Computed values

ZrTaC₂ (P4/mmm, #123)
functional: r2SCAN
room-temperature resistivity: 21 μΩ-cm

Cs₂Se₃S₂ (Cmc2₁, #36)
functional: HSE06
calculated band gap Eg: 1.9 eV

Cs2PtI6 (Fm-3m)
functional: HSE06
calculated min. direct gap: 1.12 eV
measured: optical gap = 1.3 eV (powder, UV-vis-NIR with integrating sphere)

Sr₂NiRuO₆ (Fm3̄m, #225)
functional: r2SCAN
largest site-resolved magnetic moment: 1.51 μB
saturation magnetisation μ_0M_s: 0.39 T
abs(P(EF)): 100 %
FM stabilisation energy against the most favourable competing order: 23.2 meV per magnetic atom

CaAcSb (I4/mmm)
functional: isotropic Eliashberg theory in PBEsol
isotropic Migdal–Eliashberg critical temperature: 0.0 K

BaCa₂Br₆ (Pbcn, #60)
functional: r2SCAN+rVV10
density: 3.81 g/cm³
energy relative to competing phases: 16 meV/atom
E_coh per atom: 4.08 eV/atom

YbC6 (P63/mmc), neutral N interstitial, 56-atom cell
functional: r2SCAN
DOS near EF (about ±0.4 eV): 0.341 states/eV per atom

HfNb₂N₃ (I4/mmm, #139), cell parameters taken from HfZr₂N₃
functional: LDA
remark: doubtful
DOS near EF (about ±0.2 eV): 0.426 states/eV per atom

Sc₂AlN₃ (I4/mmm, #139)
functional: optB88-vdW
electron band mass: 0.22 m_e

KNi3InS2 (R-3m)
functional: r2SCAN
largest site-resolved magnetic moment: 0.30 μB
saturation magnetisation μ_0M_s: 0.00 T
abs(P(EF)): 29 %
FM stabilisation energy against the most favourable competing order: 9 meV per magnetic atom

hcp Mg (P63/mmc), at 0.5 GPa
functional: PET-OMAD-S (machine-learned potential)
remark: without LO-TO splitting
maximum zone-center phonon frequency (no LO-TO splitting): 257 cm^-1
measured: Mg (hcp, P63/mmc) at ambient pressure: highest zone-centre phonon = 7.23 THz, or 241 cm⁻¹ (290 K, Γ3+ mode, from force-constant fit to measured phonon data)

manganese monofluoride (R3̄m, #166)
functional: r2SCAN+U
cell volume per atom: 14 Å³/atom

MnSnO₄ (I4₁md, #109)
functional: r2SCAN+U
E_f: -1.8 eV/atom

VMnNi₆ (Cmmm, #65)
functional: r2SCAN+rVV10
density: 8.73 g/cm³
E_coh per atom: 4.89 eV/atom
total density of states (TDOS) at EF: 0.829 per eV per atom

CeBC₃ (Cmmm, #65)
functional: PBE
density: 5.88 g/cm³
energy relative to competing phases: 164 meV/atom
E_coh per atom: 6.96 eV/atom
total density of states (TDOS) at EF: 0.83 per eV per atom

BaPb(CO₃)₂ (Pmn2₁, #31)
functional: r2SCAN
density: 5.37 g/cm³
energy relative to competing phases: 3 meV/atom
E_coh per atom: 5.68 eV/atom

BeSiO₃ (Ibca, #73)
functional: r2SCAN
density: 2.64 g/cm³
energy relative to competing phases: 45 meV/atom
E_coh per atom: 6.37 eV/atom

PdBr4 (P2/c), gap: HSE06, wavelength: 589, thickness: 500
functional: r2SCAN with independent particles and HSE06's gap
independent-particle electronic dielectric constant: 12.62

IrRh₂(112̄0) surface (P3̄m1, #164), 6.8 Å thick
functional: MACE-MPA-0 (machine-learned potential)
surface energy: 2.6 J m-2

Rb₂I₃Br₃ (Pmc2₁, #26)
functional: r2SCAN+rVV10
E_f: -1.0 eV/atom

CsW2O6 (Fd-3m)
functional: PBEsol
density: 7.20 g/cm³
total density of states (TDOS) at EF: 0.68 per eV per atom

MnNbWO6 (P42nm)
functional: PBE
largest site-resolved magnetic moment: 3.55 μB
saturation magnetisation μ_0M_s: 0.00 T
FM stabilisation energy against the most favourable competing order: -8.8 meV per magnetic atom

lead hafnate (R3m, #160)
functional: r2SCAN
high-frequency dielectric constant ε∞ (r2SCAN): 5.37

LiBa₂Sb₃ (I4mm, #107)
functional: r2SCAN+rVV10, from the optical spectrum
ωp,intra: 4.70 eV

Fe₂ZrSi₂ (I4/mmm, #139)
functional: PBEsol
calculated band gap Eg: 0.0 eV

zinc-blende cadmium selenide, (001)-plane biaxial strain: +1.6%
functional: PBEsol
remark: without LO-TO splitting
maximum zone-center phonon frequency (no LO-TO splitting): 167 cm^-1
measured: unstrained CdSe (zincblende, F-43m): zone-centre TO phonon = 169 cm⁻¹ (300 K)

CsYZnSe3 (Cmcm)
functional: r2SCAN
net magnetization: 0.0 μ_B/atom

SrCa₂Cl₆ (P3̄1m, #162)
functional: HSE06
calculated min. direct gap: 6.99 eV

half-Heusler MgAuSn (F4̄3m, #216)
functional: r2SCAN
net magnetization: 0.0 μ_B/atom

ScMg (Pm3̄m, #221), cell parameters taken from ScAg
functional: r2SCAN
DOS near EF (about ±0.2 eV): 1.007 states/eV per atom
mean Fermi speed: 3.579 10⁵ m/s
arithmetic mean of the Voigt and Reuss shear moduli: 44.71 GPa
E_Hill: 114.7 GPa
second-order elastic constant C11: 113.2 GPa
second-order elastic constant C12: 75.47 GPa

sulvanite-type Cu3NbTe4 (P-43m)
functional: r2SCANh
calculated min. direct gap: 2.09 eV
density: 6.18 g/cm³

Be₇BP₃ (R3m, #160)
functional: r2SCAN+rVV10
E_f: -0.2 eV/atom